{"formula": "TiCr2 (Fd-3m, 24 atoms per cell)", "source": "measured", "volume of the unit cell [Å³]": 335}
{"formula": "Ba2N (R-3m, hexagonal axes, 9 atoms per cell, 293 K)", "source": "measured", "volume of the unit cell [Å³]": 315}
{"formula": "KLaSe2 (R-3m, hexagonal axes, 12 atoms per cell, powder X-ray diffraction)", "source": "measured", "volume of the unit cell [Å³]": 383}
{"formula": "GdCo2Ge2 (ThCr2Si2-type tetragonal, I4/mmm, Z = 2, 300 K, powder x-ray diffraction)", "source": "measured", "volume of the unit cell [Å³]": 161}
{"formula": "Ba2As (I4/mmm, 12 atoms per cell, diffraction)", "source": "measured", "volume of the unit cell [Å³]": 457}
{"formula": "UOs2 (Fd-3m, Z = 8, diffraction)", "source": "measured", "volume of the unit cell [Å³]": 424}
{"formula": "U3As4 (Th3P4 type, I-43d, 28 atoms per cell, x-ray diffraction)", "source": "measured", "volume of the unit cell [Å³]": 616}
{"formula": "NiAs (NiAs type, P63/mmc, 4 atoms per cell)", "source": "measured", "volume of the unit cell [Å³]": 56}
{"formula": "TaCu3S4 (P-43m, 8 atoms per cell, powder)", "source": "measured", "volume of the unit cell [Å³]": 168}
{"formula": "Pb(Fe3(SO4)2(OH)6)2 (plumbojarosite, R-3m, hexagonal axes, Z = 3)", "source": "measured", "volume of the unit cell [Å³]": 1560}
{"formula": "MgO (Fm-3m, 8 atoms per cell, 298 K, diffraction)", "source": "measured", "volume of the unit cell [Å³]": 75}
{"formula": "MnCO3 (rhodochrosite, R-3c, hexagonal axes, 30 atoms per cell, synthetic)", "source": "measured", "volume of the unit cell [Å³]": 310}
{"formula": "RuS2 (pyrite, Pa-3, Z = 4)", "source": "measured", "volume of the unit cell [Å³]": 174}
{"formula": "Li2Si3O7 (Pbcm, Z = 4, 298 K, diffraction)", "source": "measured", "volume of the unit cell [Å³]": 574}
{"formula": "LiTl (CsCl type, Pm-3m, 2 atoms per cell)", "source": "measured", "volume of the unit cell [Å³]": 40}
{"formula": "Nb5Sb4 (I4/m, 18 atoms per cell, diffraction)", "source": "measured", "volume of the unit cell [Å³]": 378}
{"formula": "UBe13 (NaZn13 type, Fm-3c, Z = 8, powder, 175 K, neutron diffraction)", "source": "measured", "volume of the unit cell [Å³]": 1080}
{"formula": "BeNi (CsCl type (B2), Pm-3m, 2 atoms per cell)", "source": "measured", "volume of the unit cell [Å³]": 18}
{"formula": "NbCr2 (C15, Fd-3m, 24 atoms per cell)", "source": "measured", "volume of the unit cell [Å³]": 340}
{"formula": "In2Se3 (R-3m, hexagonal axes, 15 atoms per cell, diffraction)", "source": "measured", "volume of the unit cell [Å³]": 418}
{"formula": "Tl2Ba2Ca3Cu4O12 (Tl-2234, I4/mmm, Z = 2, powder, nominal formula, Tl-deficient, X-ray Rietveld refinement)", "source": "measured", "volume of the unit cell [Å³]": 623}
{"formula": "Rb3CO3F (R-3c, hexagonal axes, Z = 6)", "source": "measured", "volume of the unit cell [Å³]": 908}
{"formula": "CeCrGe3 (hexagonal perovskite, P63/mmc, Z = 2, 295 K, neutron powder diffraction)", "source": "measured", "volume of the unit cell [Å³]": 186}
{"formula": "ReGaSi (primitive tetragonal, ordered MoSi2-related, P4/nmm, 6 atoms per cell, single crystal, 300 K, single-crystal X-ray diffraction)", "source": "measured", "volume of the unit cell [Å³]": 82}